Simulation summary

We ran DFT (r2SCAN) on Pb₂ZnF₆ in Cmce and found that its atomic volume is 13.7 Å3/atom. When Al2BAs3 in P3m1 (+1.2% shear strain between [1-100] and [0001]) is calculated with DFT (PBEsol), the lowest ω_opt(Γ) (< 0 if imaginary) is 60.91 cm⁻¹, the lattice thermal conductivity (κxx + κyy + κzz)/3 at 300 K is 28.84 W/mK, the κL (⊥ c, 300 K) is 31.11 W/mK, the lattice thermal conductivity κL along c at 300 K is 24.30 W/mK and the directionally averaged lattice thermal conductivity at 300 K without isotope scattering is 29.01 W/mK. When BaMn₃O₄ in Cm is calculated with r2SCAN+U, the D_calc is 5.30 g/cm3 and the signed distance to the hull of all other phases (positive above) is 93 meV/atom. When LiAlSi in F-43m (+1% biaxial strain in the (110) plane) is calculated with DFT (PBEsol), the lowest ω_opt(Γ) (< 0 if imaginary) is 337.8 cm⁻¹. When CdFeIn2Cl4 in I-4 is calculated with r2SCAN+rVV10, the magnetization M is 0.25 μ_B/atom. When Ag₂PbBr₄ in C2/m is calculated with r2SCAN, of the electrons alone, the refractive index n is 2.261 and the Δn is 0.165. In the lab, Ag3AsO4 (P-43n) shows a density of 6.657 g/cm³. When Ag₃AsO₄ in P4̄3n is calculated with DFT (r2SCAN), the D_calc is 6.64 g/cm3 and the cohesive energy per atom is 3.60 eV per atom. We ran DFT (r2SCAN) on CeNi₃RhB in P6/mmm (remark: the magnetic order is undecided) and found that its largest site-resolved magnetic moment is 0.46 Bohr magnetons, its μ0M is 0.05 T, its abs((N_↑ − N_↓)/(N_↑ + N_↓)) at EF is 30 % and its magnetic energy difference ΔE = E_other − EFM (lowest-energy other order) is 0.0 meV per magnetic atom. We ran DFT (r2SCAN) on NiPd₂Be₃ in P4/mmm and found that its D_calc is 8.01 g/cm3, its signed distance to the hull of all other phases (positive above) is 15 meV/atom, its cohesive energy per atom is 4.56 eV per atom and its total density of states (TDOS) at EF is 0.28 per eV per atom. We ran DFT (r2SCAN) on TiIr2Zn in Fm-3m and found that its atomic volume is 14.1 Å3/atom. We ran DFT (PBE) on GaAlN2 in R-3m (-0.8% uniaxial strain along [0001]) and found that its atomic volume is 9.0 Å3/atom. We ran a learned potential, which relaxed it where DFT didn't on SrMn₂O₄ in Ama2 and found that its MLIP-relaxed volume is 11.62 Å3/atom, its MLFF formation energy at the MLFF-optimized geometry is -2.403 eV per atom and its energy above the convex hull after relaxation with a machine-learned potential alone is 34 meV/atom. We ran r2SCAN+rVV10 on Li₂ZnS₂ in P4̄m2 and found that its electron effective mass m* is 0.37 m0. We ran GFN1-xTB (tight binding) on ordered W₀.₂₅Mo₀.₇₅S₂ in P6̄m2 (uniaxial strain ε = +1.5% along [112̄0]) (remark: doubtful: it relaxed to a cell whose proportions differ from the given one's by over 8%) and found that its atomic volume is 17.7 Å3/atom. When BaHfN2 in P4/nmm is calculated with DFT (PBE), the D_calc is 7.86 g/cm3, the signed distance to the hull of all other phases (positive above) is -123 meV/atom and the cohesive energy per atom is 6.03 eV per atom. We ran DFT (PBEsol) on BaTl5 in P6/mmm and found that its D_calc is 9.93 g/cm3 and its total density of states (TDOS) at EF is 0.61 per eV per atom. When CuAl₂ in P3̄m1 is calculated with DFT (PBE), the density of states within about 0.2 eV of the Fermi energy is 0.269 states/eV per atom. Experiment gives LiAl (Fd-3m) at ambient pressure a resistivity of 27 μΩ cm (295 K). We ran DFT (PBEsol) on β-LiAl in Fd-3m (at 20 GPa) (remark: doubtful) and found that its room-temperature resistivity is 29.6 μΩ cm. When antiperovskite Sr3PbO in Pm-3m is calculated with DFT (PBE), the computed band gap is 0.00 eV. When CrAsTe in Pca2₁ is calculated with DFT (PBE), the formation energy per atom is -0.14 eV per atom. Experiment gives HgCl2 (Pnma) a density of 5600 kg/m³. When HgCl2 in R-3m is calculated with r2SCAN+D4, the D_calc is 5.80 g/cm3 and the signed distance to the hull of all other phases (positive above) is 33 meV/atom. We ran r2SCAN+U on Li3Cr5NbF18 in P321 (remark: the magnetic order is undecided) and found that its largest site-resolved magnetic moment is 3.15 Bohr magnetons, its μ0M is 0.30 T and its magnetic energy difference ΔE = E_other − EFM (lowest-energy other order) is -5 meV per magnetic atom. When Ba₂Pd₃Ge₅ in Ibam is calculated with a learned potential, at 300 K with vibrations, on a structure that the potential relaxed and DFT didn't, the V(300 K) from an ML potential including phonons is 20.96 Å3/atom. We ran hybrid DFT (HSE06) on AcZn₃N₃ in P6₃/mmc and found that its computed min. direct gap is 1.52 eV and its D_calc is 7.88 g/cm3. When MgPtGe in Pnma is calculated with r2SCAN, from the optical spectrum, the intraband plasma frequency is 5.13 eV. In the lab, MnGa4 (Im-3m) shows an ordered moment of 0.8 μB (cubic PtHg4 type, for Mn, 1.5 K, neutron powder diffraction). When MnGa4 in Im-3m is calculated with DFT (r2SCAN), the largest site-resolved magnetic moment is 1.90 Bohr magnetons, the μ0M is 0.00 T, the abs((N_↑ − N_↓)/(N_↑ + N_↓)) at EF is 0.0 % and the magnetic energy difference ΔE = E_other − EFM (lowest-energy other order) is -148 meV per magnetic atom. We ran a learned potential, harmonic, on a structure that the potential relaxed and DFT didn't on La2CF in P-3m1 (at: A) and found that its frequency of the softest zone-centre optic mode with a machine-learning interatomic potential (negative when imaginary) is 39 cm⁻¹, its maximum phonon frequency at Γ from a machine-learned interatomic potential (no NAC) is 419 cm⁻¹, its lowest phonon frequency at cell-doubling wavevectors from a machine-learning potential (negative if imaginary) is 4 cm⁻¹, its imaginary soft-mode frequency from an ML potential (most negative value, 0 if none) is 0 cm⁻¹, its highest phonon wavenumber calculated with a machine-learning force field is 430 cm⁻¹ and its MLIP-predicted mean phonon wavenumber is 202 cm⁻¹. We ran DFT (PBEsol) on the (100) surface of alpha-MoSi2 in I4/mmm (6.4 Å film) and found that its mean NN distance is 2.527 Å, its vertical distance between the film's topmost and bottommost nuclei is 4.638 Å and its min. internuclear distance is 2.512 Å. We ran a calculation of effective masses (r2SCAN on HSE06's structure, without spin-orbit coupling) on Li₅AsSe₄Br₂ in Amm2 and found that its ⟨mh*⟩ is 1.74 m0, its electron DOS mass is 1.23 m0, its lightest principal electron mass is 0.74 m0, its m*e along the heaviest axis is 3.37 m0, its vertical energy gap from the conduction band edge to the next band up is 1.97 eV and its DOS effective mass md* for holes is 2.67 m0. When PbFBr in P4/nmm is calculated with PET-OMAD-S (machine-learned potential), the K0 is 43 GPa. We ran DFT (PBEsol) on TiGeSi in Fdd2 and found that its formation energy per atom is -0.58 eV per atom. When ZnTe:Li (N_Li = 10^18.02 cm⁻³, T_growth = 550 °C, anion share = 1) is calculated with VASP (PBEsol), the log10 of the free hole concentration p in cm⁻³ is 18.32, the acceptor level above the valence band maximum is 0.0447 eV and the supersaturation (μ − μ_sat) is -0.586 eV.